First-principles data

ZnAl2S4 (space group P-42m) / DFT (r2SCAN) / average volume per atom: 21 Å3/atom [observed: ZnAl2S4 (Fd-3m): volume 17.88 Å³/atom (diffraction)]
cubic ZnS$_{2}$ (space group Pa$\bar{3}$) / DFT (r2SCAN) / average volume per atom: 18 Å3/atom
monoclinic Co$_{2}$Ni$_{2}$In$_{2}$BiSb (space group Pm), 1/1 superlattice / PET-OMat-S (machine-learned potential) / average volume per atom: 18 Å3/atom
orthorhombic Li$_{2}$MgBr$_{4}$ (space group Cmmm) / r2SCAN+D3(BJ)-ATM / average volume per atom: 23 Å3/atom
orthorhombic CsUAgSe$_{3}$ (space group Cmcm) / MACE-MPA-0 (machine-learned potential) / average volume per atom: 32 Å3/atom [observed: volume 29.85 Å³/atom (153 K, diffraction)]
GeSi3C4 (space group P-4m2), +1.5% uniaxial strain along [001] / PET-OMat-S (machine-learned potential) / average volume per atom: 11 Å3/atom
TaNb4Ru5 (space group P2/m), at 2.5 GPa / DFT (r2SCAN) / average volume per atom: 16 Å3/atom
Y3GaN (space group Pm-3m), -0.8% uniaxial strain along [001] / DFT (PBEsol) / average volume per atom: 21 Å3/atom